Calculated properties

Ca2LaSe3 (#71) was studied in r2SCAN+rVV10, where its volume equals 26.5 A^3/atom.
Cu2MnGaSe4 (I-42m) was studied in DFT-r2SCAN, where its volume equals 22.1 A^3/atom.
Al2AsIn4P5 (#156) was studied in SCAN, where its volume equals 24.1 A^3/atom.
AuBiCs3Rb2Sb (#160) was studied in DFT-PBEsol, where its volume equals 42.6 A^3/atom.
O4PdTc (#14) (+1.5% biaxial strain in the (001) plane) was studied in DFT-PBEsol, where its volume equals 11.0 A^3/atom.
Within DFT-r2SCAN, Hf2NNi5 (#63) is found to have a volume of 12.1 A^3/atom.
Within DFT (LDA), AsIn3P2 (#31) is found to have a volume of 25.5 A^3/atom.
Within AM05, AlSi2 (#123) is found to have a volume of 15.2 A^3/atom.
AlInP2 (#122) (+1.5% biaxial strain in the (001) plane) was studied in DFT-HSE06, where its volume equals 23.2 A^3/atom.
Within DFT-r2SCAN, C2Hf9N8 (#2) is found to have a volume of 12.3 A^3/atom.
Within PET-OMat-S (machine-learned potential), NiPd5Si3 (I-4m2) is found to have a volume of 15.1 A^3/atom.
cubic CaO3Si perovskite (#221) (+1% uniaxial strain along [001]) was studied in DFT (LDA), where its volume equals 8.9 A^3/atom. Measurements on unstrained CaO3Si (P-1) find a volume of 12.18 Å³/atom (diffraction).